First-principles data

[r2SCAN] KBiO2 (space group Cm): magnetic moment = 0.00 μB/atom
[r2SCAN] LiNbO3-type FeGaO3 (space group R3c): magnetic moment = 0.00 μB/atom [experiment: FeGaO3 (orthorhombic Pc2_1n, Pna21): saturation moment per atom = 0.09 μB (ceramic, 5 K, vibrating sample magnetometry)]
[r2SCAN] orthorhombic RhVO4 (rhodium orthovanadate) (space group Cmmm): formation energy = -1.80 eV/atom
[PBEsol] cubic Rh (elemental rhodium) (space group Fm-3m), pressurized to 15 GPa: bulk modulus = 372 GPa [experiment: Rh (fcc, Fm-3m) at ambient pressure: bulk modulus = 270 GPa (293 K, adiabatic)]
[r2SCAN] orthorhombic LiScZrO4 (space group Pmc21): density = 4.13 g/cm³, cohesive energy = 6.65 eV/atom
[PBEsol] tetragonal LiTiO2 (space group I41/amd), in the unit cell of LiInO2: density of states within about 0.2 eV of the Fermi level = 0.502 states/eV per atom, spin polarisation near the Fermi level = 81.66 %, largest spin moment on one atom = 0.821 μB
[HSE06] rhombohedral TlAtF6 (space group R-3): computed band gap = 5.18 eV
[r2SCAN] tetragonal HfVGe (space group I4/mmm): shear modulus = 86 GPa, Young's modulus = 220 GPa
[optB86b-vdW] rhombohedral Tl2PbS2 (space group R-3m): formation energy = -0.46 eV/atom
[PBE] MnGa, (101) film, about 9 Å thick ({111} on the underlying cubic axes), with Al for the outermost Ga: magnetic moment = 1.35 μB/atom
[r²SCAN+U] rhombohedral La2NiFeO6 (space group R-3): density = 6.88 g/cm³, energy above competing phases = 11 meV/atom, states at Fermi level = 0.12 per eV per atom
[HSE06] orthorhombic Ba4Mg2Fe2O11 (space group Amm2): computed least direct gap = 1.11 eV
[r²SCAN+rVV10] Ti2CCl2 MXene: magnetic moment = 0.00 μB/atom
[r2SCAN] orthorhombic Mn4Ag3O8 (space group Pmmn): computed gap between filled and empty bands at the mesh's k-points, which can be wider than the band gap (0 if under 0.1 eV) = 0.00 eV
[r²SCAN+rVV10] Bi2Nb3Te5 (space group I-43m): volume = 24.7 Å³/atom
[PBE] D022 VAl3 (space group I4/mmm), +4.5% uniaxial strain along [110], other dimensions held (remark: doubtful): density of states within about 0.2 eV of the Fermi level = 0.215 states/eV per atom
[r2SCAN] tetragonal ScZrGe (space group I4/mmm): formation energy = -0.73 eV/atom
[r2SCAN] orthorhombic La2MgCu2 (space group Cmmm): resistivity at 300 K of a square wire 8 nm wide in r2SCAN = 62.5 μΩ cm
[rev-vdW-DF2] rhombohedral Sb2Po2Se (space group R-3m): density = 7.55 g/cm³, energy above competing phases = -6 meV/atom, states at Fermi level = 0.00 per eV per atom
[r²SCAN+rVV10] trigonal HfSb2O6 (space group P3): density = 7.12 g/cm³, energy above competing phases = 178 meV/atom, cohesive energy = 5.42 eV/atom
[r2SCAN] wolframite-type magnesium wolframate, (100) biaxial strain, ε = +0.8%: energy relative to the unstrained cell = 1.011 meV/atom, mean in-plane stress, positive in tension = 2.133 GPa
[PET-OMAD-S (machine-learned potential)] bcc elemental sodium, pressurized to 6 GPa: volume = 24.7 Å³/atom [experiment: Na (Im-3m) at ambient pressure: volume = 37.71 Å³/atom (5 K, diffraction)]
[PBEsol] hcp elemental ruthenium (space group P63/mmc): bulk modulus = 351 GPa [experiment: bulk modulus = 320.8 GPa (hcp)]
[PBEsol, fully quasi-harmonic] orthorhombic Nb3SnH (space group Ama2): mean linear thermal expansion at 300 K in the full quasi-harmonic approximation by PBEsol = 7.1 10⁻⁶/K
[LDA] orthorhombic MgZnF4 (space group Cmmm), (001) biaxial strain, ε = -2.25%: longest distance from Mg to its first shell of neighbours = 1.978 Å
[PBE+D3(BJ)] ScSbSeTe2, nanosheet, bilayer, parallel stacking, Te over Te: binding energy of the two layers = 0.279 J/m²
[r2SCAN] orthorhombic BaCuGe2O6 (space group Ama2): density = 4.57 g/cm³, energy above competing phases = 63 meV/atom, cohesive energy = 4.97 eV/atom
[r2SCAN] orthorhombic VNbCN (space group Pmm2): density of states within about 0.2 eV of the Fermi level = 0.682 states/eV per atom, mean Fermi velocity = 2.765 10⁵ m/s, Drude plasma energy (mean over directions) = 4.199 eV, resistivity times mean free path, ρλ (mean over directions) = 9.281 10⁻¹⁶ Ω m²
[PET-OMAD-S (machine-learned potential)] Cu3Au-type Pt3Sn, pressurized to 3 GPa: volume = 15.8 Å³/atom [experiment: Pt3Sn (Pm-3m) at ambient pressure: volume = 16.00 Å³/atom (diffraction)]
[r²SCAN+U] monoclinic KCuMnF6 (space group C2/c): density = 3.31 g/cm³
[PET-OMAD-S (machine-learned potential)] tetragonal NbWSi4 (space group P4/mmm): lowest optical phonon at the zone centre (negative if imaginary) = 141.8 cm⁻¹
[PET-OMAD-S (machine-learned potential)] antifluorite dilithium sulfide (space group Fm-3m), uniaxial strain ∥ [111]: -3%: energy relative to the unstrained cell = 3.377 meV/atom, uniaxial stress, positive in tension = -2.451 GPa